Computed values

Calculations on holes in Lu2MgGe2 in P4/mbm with r2SCAN with spin–orbit coupling (remark: The undoped crystal's own electrons and holes change the coefficient by 10 μV/K or more up to 10²¹ per cm³ at 300 K, up to 10²¹ at 600 K and up to 10²¹ at 900 K, and the second set's often at heavier doping and lower temperature too. Those values hang on the overlap, and on giving electrons and holes the same relaxation time. r2SCAN can close a real gap. HSE06 gives these bands no gap) yield a maximum S²σ/τ at 300 K of 0.14 ×10¹⁰ W/(m K² s), a maximum S²σ/τ at 600 K of 0.41 ×10¹⁰ W/(m K² s) and a maximum S²σ/τ at 900 K of 0.79 ×10¹⁰ W/(m K² s).
Calculations on ordered MoSe0.5S1.5 in P-6m2 with r2SCAN+rVV10 and r2SCAN yield a most intense Raman peak of 413 cm^-1, a percentage contribution of the strongest mode to the total integrated Raman intensity of 28, a Raman efficiency (strongest line) of 1600 ×10⁻⁹ per cm per sr, a Raman efficiency (total) of 5500 ×10⁻⁹ per cm per sr and an average high-frequency dielectric constant ε∞ of 12.13.
With r2SCAN+rVV10 shifted to the HSE06 gap, we obtain for C2H13NO12Se2U in P-1 a direct absorption edge (α = 1 μm⁻¹) of 4.76 eV, a calculated offset of the absorption onset above the band gap of 0.02 eV, a direct absorption edge (α = 10 μm⁻¹) of 5.20 eV, a direct-transition absorption coefficient α(589 nm) of 0.00 per μm and an ideal solar cell efficiency η (thickness L = 0.5 μm, direct absorption) of 0.0 %.
Calculations on Cu-site Co in CuGa2AsS2 in I-4m2 with r2SCAN with HSE06 band edges (remark: further charges may be stable) yield a zero-phonon line (ZPL) for hole capture at q = 0 of 0.85 eV, a Franck–Condon relaxation energy on hole trapping by the 0 charge state of 0.20 eV, a mean phonon energy of the q → q + 1 hole-capture transition with q = 0 of 23 meV, a lower bound on the Huang–Rhys factor S for hole capture in charge state 0 of 9.0, a classical hole capture barrier (q = 0) of 0.51 eV and a PL band maximum ħω_max for radiative capture of a VBM hole in charge state 0 of 0.65 eV.
Calculations on SnGe6C in R3m with PET-OMAD-S (machine-learned potential) yield a softest optical mode frequency at q = 0 (negative if unstable) of 46.82 cm^-1.
Calculations on Zr5Rh6Zn in Immm with r²SCAN yield a volume-normalised absorption cross-section of a small spherical particle in water over 400–700 nm of 13 μm²/μm³ and a volume-normalised absorption cross-section of a small spherical particle in water over 700–1350 nm of 7.3 μm²/μm³.
With r²SCAN, we obtain for Nb2InC (niobium indium carbide) in R-3m a volume-normalised absorption cross-section of a small spherical particle in water over 400–700 nm of 11 μm²/μm³ and a volume-normalised absorption cross-section of a small spherical particle in water over 700–1350 nm of 6.7 μm²/μm³.
With r²SCAN, we obtain for MnRuAs in Pnma a magnetic moment of 0.00 μB per atom. Measurements on MnRuAs (P-62m) find a net moment of 1.32 μB/atom (from the saturation magnetisation).